crystal, symmetry, theory, heat of formation [eV/atom], measured
K2LiAlF6, P-3m1, r2SCAN meta-GGA, -3.44, -
Li4 Mg1 Ni1 Sn2, R3m, r2SCAN meta-GGA, -0.36, -
F6 I1 O1 V1, P-1, r2SCAN+D4, -2.23, -
Fe2 O4 Y1, P21/m, r2SCAN+U, -2.43, -
L12 HfAl3, -, r2SCAN meta-GGA, -0.41, "HfAl3 (I4/mmm): formation enthalpy -148 kJ/mol (at 300 K, by direct drop calorimetry)"
Ag2 Ca3 Pb3 Zn1, P-6m2, DFT (PBEsol), -0.37, -
Ba1 Rb2 S2, P-3m1, r2SCAN meta-GGA, -1.62, -
Au1 Cl6 Cu1 K2, C2/m, r2SCAN+rVV10, -1.32, -